Formula, Symmetry, Method, Remark, Formation enthalpy [eV per atom], experiment
Cr2MoO6, "P312, no. 149", PBE, -, -1.9, -
VTcCl6, "P-31m, no. 162", r2SCAN+U, -, -1.2, -
SiPt, "Pmma, no. 51", TPSS, doubtful: it includes the strain energy of another functional's geometry, -0.3, "SiPt (Pnma): formation enthalpy = -120 kJ/mol, or -0.62 eV/atom (298.15 K)"
TiGaPo, "P4/nmm, no. 129", r2SCAN+rVV10, -, -0.4, -
ScNbO4, P4/nbm, r2SCAN, -, -3.3, -
CaRuN, "P4_2/mmc, no. 131", r2SCAN, -, -0.5, -
NaGaTeS, "Ima2, no. 46", r2SCAN+rVV10, -, -0.9, -
B1 HfC, -, r2SCAN, -, -1.1, formation enthalpy = -208 kJ/mol (NaCl-type)
Li2Ag4S3, "I-42m, no. 121", r2SCAN, -, -0.6, -
NaAgAl2S4, "Pc, no. 7", r2SCAN+rVV10, -, -1.1, -
Cs2AgBiCl6, "P4/mmm, no. 123", HSEsol, -, -1.4, -
TbCrC2, "Pnma, no. 62", r2SCAN, -, -0.2, -